| formula | symmetry | system | method | remark | highest optical phonon frequency at Γ [cm⁻¹] | experimental value |
|---|---|---|---|---|---|---|
| CaSn2Sb2 | P-3m1 | - | PBEsol | without LO-TO splitting | 121 | - |
| α-NaN$_3$ | - | - | PBEsol | without LO-TO splitting | 2210 | - |
| fluorite-type GeO$_2$ | - | - | PBEsol | without LO-TO splitting | 538 | GeO2 (rutile-type, P42/mnm): highest zone-centre phonon 873 cm⁻¹ (300 K, micro-Raman spectroscopy) |
| GaIrLi$_2$ | #216 | - | PBEsol | without LO-TO splitting | 447 | - |
| Ir$_3$Ti | #139 | - | PET-OMAD-S (machine-learned potential) | without LO-TO splitting | 242 | - |
| ordered NiGe$_{0.5}$Si$_{0.5}$ | #25 | - | MACE-MPA-0 (machine-learned potential) | doubtful; without LO-TO splitting | 323 | - |
| bromargyrite (AgBr) | - | at 4 GPa | PET-OMAD-S (machine-learned potential) | without LO-TO splitting | 112 | AgBr (Fm-3m) at ambient pressure: highest zone-centre phonon 79 cm⁻¹ (290 K, far-infrared reflection) |
| CuKTe | #194 | - | r²SCAN+rVV10 | without LO-TO splitting | 183 | - |
| beta-cristobalite SiO$_2$ | #122 | +1% biaxial strain in the (001) plane | PBEsol | without LO-TO splitting | 1117 | unstrained SiO2 (P42/mnm): highest zone-centre phonon 966.2 cm⁻¹ (Raman) |
| NaBaLaCl6 | P3 | - | r2SCAN | without LO-TO splitting | 229 | - |
| Ta2MoN3 | P-6m2 | - | PET-MAD-S 1.6 (machine-learned potential) | without LO-TO splitting | 783 | - |
| TiWAlC | P-6m2 | - | PBEsol | without LO-TO splitting | 707 | - |
| HfNa$_2$F$_6$ | #15 | - | r2SCAN | without LO-TO splitting | 563 | - |
| wurtzite ZnO | P63mc | - | MACE-MPA-0 (machine-learned potential) | without LO-TO splitting | 504 | highest zone-centre phonon 551.7 cm⁻¹ (single crystal, 10 K, inelastic neutron scattering) |
| CaCsH$_3$ | #221 | - | PBE | without LO-TO splitting | 970 | - |
| CdZnNI | R3m | - | PET-OMat-S (machine-learned potential) | without LO-TO splitting | 264 | - |